fluorite-type Al2Pt; RPA@r2SCAN; heat of formation: -0.90 eV per atom [lab value: formation enthalpy = -252 kJ/mol (quoted from the de Boer and Pretorius compilations)]
Fe5Si3O12 [Cc]; r2SCAN+U; ⟨q_Bader⟩(Fe): 1.72 e; ⟨q_Bader⟩(Si): 3.30 e; ⟨q_Bader⟩(O): -1.54 e
Ti2Si2O7 [C2/m]; r2SCAN+U; Si–O nearest-neighbor distance: 1.61 angstrom; Ti–O nearest-neighbor distance: 2.06 angstrom
Zn5Zr4Y [P4/mmm]; DFT-r2SCAN (remark: metallic, and in good metals electrons carry most of the heat); B/G: 2.09; longitudinal elastic wave velocity (vl): 4.95 km/s; transverse sound velocity: 2.68 km/s; average elastic wave velocity vm: 2.99 km/s; θ_Debye: 333 K; minimum phonon thermal conductivity: 0.80 W/(m K)
W8BiBa7O32 [P1]; B3LYP (remark: the magnetic order is undecided); largest local moment: 0.17 Bohr magnetons; volume magnetization μ0M: 0.01 T
ZrSb [P213]; PBEsol with spin–orbit coupling; λep: 0.24; proportion of the total e-ph coupling strength λ carried by the three lowest-lying branches: 18 %; SC transition temperature (Tc): 0.00 K; Tc (anisotropic): 0.00 K; phonon-enhanced Sommerfeld coefficient: 2.6 mJ/(K² mol of formula units); sum of the spin-up and spin-down DOS at the Fermi energy: 0.44 per eV per atom
SrGeO3 [P2_1/c]; DFT-r2SCAN; hole mass along the b-axis: 6.3 mₑ; hole mass 8° off the a-axis: 9.2 mₑ; m* of holes at 8° from the normal to (001): 18 mₑ
NaRbAsH [P3m1]; DFT-r2SCAN; mass per unit volume: 2.878 g cm⁻³; average nearest-neighbour interatomic distance: 2.287 angstrom; cell parameter a: 5.156 angstrom; c-axis lattice parameter: 4.622 angstrom; mean distance between the rubidium site and the 3 closest atoms: 3.083 angstrom
Sr3B4H12O3 [Cmc2_1]; r2SCAN shifted to the HSE06 gap; direct absorption edge (α = 1 μm⁻¹): 7.01 eV; calculated onset–gap separation (E_onset − E_gap): 0.96 eV; direct absorption edge (α = 10 μm⁻¹): 7.72 eV; direct absorption coefficient at 589 nm: 0.00 per μm; η_max of an ideal 0.5 μm thick solar cell (direct transitions only): 0.0 %
InSc4N3 [P6_3/mmc], vanadium on the scandium site (3-fold site), 1 in 24; DFT-r2SCAN; average DOS within approximately ±0.4 eV of the Fermi level: 0.274 states/eV per atom
SnMgSr [P4/nmm]; DFT-r2SCAN; imaginary part of the interband dielectric function at 3 eV: 17; imaginary part of the interband dielectric function at 5 eV: 4.4
Al2AsPSe6Te2 [P1]; DFT-PBEsol; Debye temperature ΘD from the average sound velocity: 177.7 K
Pt2ZrHfLa2 [Ibam]; DFT-r2SCAN; bandgap calculated with spin–orbit coupling (SOC): 0.00 eV
Ba4NaF10 [C2/m]; DFT-r2SCAN; 5p-projected electron count per Ba site in the occupied bands: 5.9; occupied Ba 5p band center relative to the valence band maximum: -8.04 eV; 2p-projected electron count per F site in the occupied bands: 5.8; occupied F 2p band center relative to the valence band maximum: -0.70 eV
amorphous ZnO-SnO2-Al2O3-Ga2O3 (32.6 mol% SnO2, 6.7 mol% Al2O3 and 5.6 mol% Ga2O3, balance ZnO); r2SCAN+rVV10 (remark: a learned potential made the glass); dens.: 5.66 g cm⁻³
Cu6Co2Al5Se12 [P-4m2], double counting: fixed, bands: pbesol, kelvin: 600; PBEsol+DMFT at 600 K with a fixed double counting; percentage of magnetic-ion-derived states at the poorer edge of the DMFT gap Eg, reported as 0 if Eg is zero or set by a wide band: 0.00 %